Simulation summary

* NiIr3Ge4 (space group Pm): DFT (r2SCAN) C11 357 GPa, C12 147 GPa, C13 131 GPa, C22 208 GPa, C23 137 GPa, C33 252 GPa
* ordered Sn0.5Ge0.5O2 (space group Cmmm), Sn-on-Ge antisite defect (Sn_Ge), at the allowed chemical potentials that minimize its formation energy: r²SCAN with HSE06 band edges formation energy for EF in the middle of the band gap 0.04 eV
* ordered CaZr0.5Ti0.5SiO5 (space group P-1): DFT (r2SCAN) principal component of the electric field gradient at the calcium site 5.05 ×10²¹ V/m², EFG asymmetry (Ca) 0.67, Ca quadrupolar coupling constant CQ (absolute value) 4.98 MHz, maximum calcium nuclear quadrupole resonance (NQR) frequency 1.02 MHz, principal component of the electric field gradient at the zirconium site -9.58 ×10²¹ V/m², EFG asymmetry (Zr) 0.29
* SrMn2Si2 (space group I4/mmm): DFT (r2SCAN) colour parameter L* 77, a* value -6, CIELAB b* 9, C* 11
* rhombohedral Bi2Se3 (space group R-3m), +1.2% uniaxial strain along [11-20]: rVV10 average volume per atom 30 Å^3/atom [experiment: unstrained Bi2Se3 (R-3m): volume = 28.38 Å³/atom (diffraction)]
* P63/mmc C(0001) on I41/amd MoB(001): r²SCAN+rVV10 ideal work of separation (W_sep) 0.43 J/m^2, shortest interfacial contact distance 3.51 Å, work function of the film minus that of the substrate -0.24 eV
* SrMg2Pd (space group Cmcm): DFT (r2SCAN) phonon cutoff frequency 255 1/cm, centroid of the phonon DOS 142 1/cm, first-moment Debye temperature 272 K, largest phonon band gap 29 1/cm, zero-point energy 26.4 meV atom⁻¹, cv at 298 K 0.393 J/g·K
* ZrTi4Mn (space group C2/m): DFT (r2SCAN) C11 225 GPa, C12 86.3 GPa, C13 81.2 GPa, C22 211 GPa, C23 73.2 GPa, C33 212 GPa
* Sc2V3Si4 (space group P41212): DFT (r2SCAN) theoretical band gap 0.0 eV
* Y2ScInS6 (space group R3), N atom occupying a S lattice site (N_S), 9b (0.04 0.68 0.27), allowed μi giving the lowest defect E_form: r²SCAN with HSE06 band edges (remark: further charges may be stable) formation energy for EF in the middle of the band gap 2.36 eV
* BaTi2F10 (space group C2/c): DFT (r2SCAN) RMS atomic displacement (Ba, a axis, 298 K) 0.101 Å, root mean square displacement (RMSD) of Ba along the crystallographic b axis at 298 K 0.096 Å, √⟨u_c²⟩ of Ba at 298 K 0.106 Å, RMS atomic displacement (Ti, a axis, 298 K) 0.088 Å, root mean square displacement (RMSD) of Ti along the crystallographic b axis at 298 K 0.087 Å, √⟨u_c²⟩ of Ti at 298 K 0.095 Å
* MgPt2Ga (11-20) (space group P6_3/mmc), d_slab = 10.6 Å: HISS theoretical band gap 0.0 eV